HSE06 hybrid DFT run on InZnSbTe [Cc, No. 9] finished: calculated least direct gap = 1.08 eV
HSE06 hybrid DFT run on (NH₄)₂PO₃F·H₂O [P2₁/c, No. 14] finished: calculated least direct gap = 6.86 eV, calculated band gap with spin-orbit coupling = 6.83 eV
HSE06 hybrid DFT run on Bi2O3 [Cmcm] finished: calculated least direct gap = 3.51 eV, density = 8.33 g/cm³, energy above competing phases = 24 meV/atom [experimental value: Bi2O3 (α (bismite), P21/c): density = 9.371 g/cm³ (X-ray); Bi2O3 (β, tetragonal, P-421c): band gap = 2.58 eV]
r2SCAN meta-GGA run on CoSbTe [P2₁3, No. 198] finished: calculated least direct gap = 0.57 eV, calculated band gap with spin-orbit coupling = 0.47 eV
HSE06 hybrid DFT run on Hf₃Lu₄O₁₂ [P-1, No. 2] finished: calculated least direct gap = 6.14 eV
r2SCAN+rVV10 run on HgAgNaBr₄ [Imma, No. 74] finished: calculated least direct gap = 1.14 eV, calculated band gap with spin-orbit coupling = 1.13 eV
r2SCANh run on WAg₂O₄ [Pnn2, No. 34] finished: calculated least direct gap = 3.06 eV [experimental value: optical gap = 3.22 eV (at an unstated temperature, on a commercial sample)]
HSE06 hybrid DFT run on AuPtTeO₆ [C2/c, No. 15] finished: calculated least direct gap = 1.75 eV, calculated band gap with spin-orbit coupling = 1.74 eV